Computed values

Formula  Space group  Theory  Result  measured
ZrS  P4/nmm  r2SCAN meta-GGA  lattice constant a 3.601 Å; lattice constant c 5.555 Å  a = 3.55, c = 6.31 Å (diffraction)
Cs2Rb4ZnFeO5  Cm  r2SCAN+U  net magnetic moment 0.00 μB/atom  -